DFT results

| compound | space group | case | observed | theory | remark | result |
|---|---|---|---|---|---|---|
| Sr2ScNbO6 | C2/m | - | - | r²SCAN+D3(BJ) | - | theoretical direct gap Eg,dir 3.534 eV |
| zincblende CdSe | F-43m, cubic | uniaxial strain ∥ [111]: -2.4% | unstrained CdSe (sphalerite, F-43m): band gap 1.7 eV (300 K, direct) | TASK | - | theoretical direct gap Eg,dir 1.857 eV |
| 3R-MoSe2 | R3m | - | MoSe2 (P63/mmc): smallest direct gap 1.42 eV (bulk) | rVV10 | - | theoretical direct gap Eg,dir 1.370 eV |
| trigonal Mg2CdHgTe4 | P3m1, trigonal | (0001) plane strained biaxially by +2%, remaining dimensions unchanged | - | TASK | - | theoretical direct gap Eg,dir 1.186 eV |
| Ga4B3As7 | R3m | +2% biaxial strain in the (0001) plane | - | HSE06 | - | theoretical direct gap Eg,dir 0.868 eV; strain energy Es 9.185 meV atom⁻¹; mean in-plane stress (negative in compression) 3.818 GPa |
| tetragonal scheelite BiVO4 | - | - | - | HSEsol | - | theoretical direct gap Eg,dir 3.385 eV |
| monoclinic Ag2SiSe3 | P2_1/c, monoclinic | (010) facet, 6.9 Å thin film | - | HSE06 | - | theoretical direct gap Eg,dir 2.362 eV |
| monoclinic CaV2O6 | C2/m, monoclinic | -1.5% [010] uniaxial strain, lateral dimensions fixed | - | HSE06 | - | theoretical direct gap Eg,dir 4.623 eV; strain energy Es 2.315 meV atom⁻¹; uniaxial stress (tension positive) -2.664 GPa |
| monoclinic Bi3SbV4O16 | P2, monoclinic | ε_biax = +0.8% in the (100) plane | - | revM06 | - | theoretical direct gap Eg,dir 4.872 eV |
| monoclinic Ga6As3P2Sb | Cm, monoclinic | +3% [001] uniaxial strain, lateral dimensions fixed | - | HSE06 | - | theoretical direct gap Eg,dir 0.912 eV; median energy of optical excitations 3.909 eV |
| AlGa4PAs4 | R3m | at 2 GPa | - | HSE06 | - | theoretical direct gap Eg,dir 1.879 eV |
| InGa5As3Sb3 | P3m1 | +0.8% biaxial strain in the (0001) plane | - | HSE06 | - | theoretical direct gap Eg,dir 0.198 eV; strain energy Es 1.459 meV atom⁻¹; mean in-plane stress (negative in compression) 1.098 GPa |
| monoclinic In5P3AsSb | Cm, monoclinic | ε_biax = +0.75% in the (001) plane | - | GW (G0W0@HSE06) | - | theoretical direct gap Eg,dir 0.761 eV |
| Sc6AsN5 | P31m | +0.5% biaxial strain in the (0001) plane | - | r2SCAN | - | theoretical direct gap Eg,dir 2.147 eV |
| monoclinic CH5NS2 | Pc, monoclinic | pressure: 4 GPa | - | HSE06+D3 | - | theoretical direct gap Eg,dir 2.268 eV |
| orthorhombic Cu2GeS2Se | Imm2, orthorhombic | ε_biax = +1% in the (001) plane | - | HSE06 | doubtful | theoretical direct gap Eg,dir 0.695 eV |
| cubic ordered Ga0.25Al0.75N | P-43m, cubic | ε_biax = -1.5% in the (111) plane | Ga0.25Al0.75N (alloy, wurtzite, P63mc): band gap 5.25 eV (film, 300 K, deep-UV photoluminescence) | B3LYP | - | theoretical direct gap Eg,dir 5.253 eV |
| orthorhombic SrLaAuSTe2 | Cmcm, orthorhombic | - | - | LDA | - | theoretical direct gap Eg,dir 0.653 eV |
| monoclinic OsRuFe2P8 | C2/m, monoclinic | uniaxial strain ∥ [001]: -1% | - | TASK | - | theoretical direct gap Eg,dir 0.607 eV |
| hexagonal ZnTe | P6_422, hexagonal | (11-20) plane strained biaxially by -3.6%, remaining dimensions unchanged | unstrained ZnTe (zinc blende, F-43m): band gap 2.25 eV | rSCAN | - | theoretical direct gap Eg,dir 1.120 eV |
| rhombohedral LaSc2AlN4 | R3m, rhombohedral | - | - | HSE06 | - | theoretical direct gap Eg,dir 1.502 eV |
| triclinic C8H9NOS | P-1, triclinic | pressure: 3 GPa | - | LDA | - | theoretical direct gap Eg,dir 3.260 eV |
| monoclinic In5AlP6 | Pm, monoclinic | - | - | r²SCANh | - | theoretical direct gap Eg,dir 1.883 eV |
| orthorhombic P2S3 | Pnma, orthorhombic | - | - | GW (G0W0@r²SCAN) | - | theoretical direct gap Eg,dir 1.426 eV |